With hybrid DFT (HSE06), we obtain for Co2Ir3Pt (P3m1, no. 156) a theoretical band gap E_g of 0.0 eV. With hybrid DFT (HSE06), we obtain for Cs2F4I2Ru (C2/m, no. 12) a theoretical band gap E_g of 1.6 eV. With mBEEF, we obtain for SiTa (I41/amd, no. 141) a theoretical band gap E_g of 0.0 eV. Calculations on BaO4SrTi (P4/nmm, no. 129) with DFT (r2SCAN) yield a theoretical band gap E_g of 2.4 eV. With hybrid DFT (HSE06), we obtain for OsRhS2SbTe (P21, no. 4) a theoretical band gap E_g of 1.2 eV. With hybrid DFT (HSE06), we obtain for As6Ca5Si2 (Pbam, no. 55) a theoretical band gap E_g of 0.4 eV. Calculations on Pu2TeI2 (R-3m) with hybrid DFT (HSE06) yield a theoretical band gap E_g of 0.0 eV. Calculations on ordered Sr0.5Ca0.5AuZn (C2/m, no. 12) with DFT (r2SCAN) yield a theoretical band gap E_g of 0.0 eV. Calculations on I-Cu2Se4W with GW (G₀W₀@r2SCAN) yield a theoretical band gap E_g of 2.0 eV. With r2SCAN+rVV10, we obtain for Rb3Mg2USe6 (C2/m) a theoretical band gap E_g of 1.5 eV. With hybrid DFT (HSE06), we obtain for CsGaO3Rb2 (C2/m, no. 12) a theoretical band gap E_g of 4.1 eV. With hybrid DFT (HSE06), we obtain for PbCuF6 (P-1) a theoretical band gap E_g of 2.8 eV. With hybrid DFT (HSE06), we obtain for CdIn2O6Sn (R3, no. 146) a theoretical band gap E_g of 2.6 eV. With DFT (r2SCAN), we obtain for CaGa2As2O7 (R32) a theoretical band gap E_g of 4.4 eV. With DFT (PBEsol), we obtain for chalcopyrite BCuSe2 (I-42d, no. 122) ((100) plane strained biaxially by -4.5%) a theoretical band gap E_g of 1.1 eV. With hybrid DFT (HSE06), we obtain for Ga6GeTe10 (C2, no. 5) a theoretical band gap E_g of 1.4 eV. With r2SCAN+rVV10, we obtain for Mn6N (P-31m, no. 162) ((0001) plane strained biaxially by -0.8%) a theoretical band gap E_g of 0.0 eV. With hybrid DFT (HSE06), we obtain for Ag2Br3 (C2/m, no. 12) a theoretical band gap E_g of 0.0 eV. With hybrid DFT (HSE06), we obtain for BrO2Ta (Cmcm, no. 63) a theoretical band gap E_g of 2.8 eV. Calculations on Ag2O6WZr (R3, no. 146) with r2SCAN+rVV10 yield a theoretical band gap E_g of 2.4 eV. With hybrid DFT (HSE06), we obtain for GeNi7Si2 (I4/mmm, no. 139) a theoretical band gap E_g of 0.0 eV. With GW (G₀W₀@r2SCAN), we obtain for InHCl (I4/mmm) (at 4 GPa) a theoretical band gap E_g of 3.8 eV. Calculations on Cl6In2Pa (P21/c, no. 14) with r2SCAN+rVV10 yield a theoretical band gap E_g of 1.3 eV. Calculations on Sr2CoPtO6 (P-1) with hybrid DFT (HSE06) yield a theoretical band gap E_g of 0.4 eV. Calculations on AlCoIrZr (F-43m, no. 216) with TPSS yield a theoretical band gap E_g of 0.0 eV. Calculations on B2Ca3Rh7 (R-3m, no. 166) with DFT (r2SCAN) yield a theoretical band gap E_g of 0.0 eV. Calculations on scheelite-type O4VY (I41/a, no. 88) with r2SCAN0 yield a theoretical band gap E_g of 5.7 eV. As measured, O4VY (I41/amd) has an optical gap of 3.78 eV (at an unstated temperature, by optical absorption, on a single crystal). With hybrid DFT (HSE06), we obtain for Br6Cs2NpRb (P21/c, no. 14) a theoretical band gap E_g of 3.8 eV. With DFT (r2SCAN), we obtain for MnFe2Si (Fm-3m) (+2% biaxial strain in the (001) plane) a theoretical band gap E_g of 0.0 eV. Calculations on Bi2NiO6 (P42/mnm, no. 136) with r2SCANh yield a theoretical band gap E_g of 0.5 eV. Calculations on Ba2S2SrTe (Cm, no. 8) with DFT (r2SCAN) yield a theoretical band gap E_g of 2.1 eV. Calculations on F12K2ScV3 (R-3m, no. 166) with hybrid DFT (HSE06) yield a theoretical band gap E_g of 0.0 eV.